With r2SCAN+rVV10, we obtain for Rb3CePu2Se6 [C2/m] a distance to the convex hull of 0.0 meV atom⁻¹, a cohesive energy Ec of 4.43 eV atom⁻¹, a calculated density of 5.85 g/cm^3 and a formation energy per atom including spin-orbit coupling of -1.874 eV atom⁻¹.

With vdW-DF2, we obtain for B2 plutonium selenide an average volume per atom of 26.3 Å3/atom. When PuSe (Fm-3m) is measured, the volume is 24.05 Å³/atom (diffraction).

With r²SCAN, we obtain for orthorhombic Ga3Ca2Sr [Cmmm] a nearest-neighbour Ca–Ga distance of 3.14 Å and a nearest-neighbour Sr–Ga distance of 3.23 Å.

With HSE, we obtain for C4H12N14O2 [P21/c] a computed VBM–CBM gap of 4.44 eV.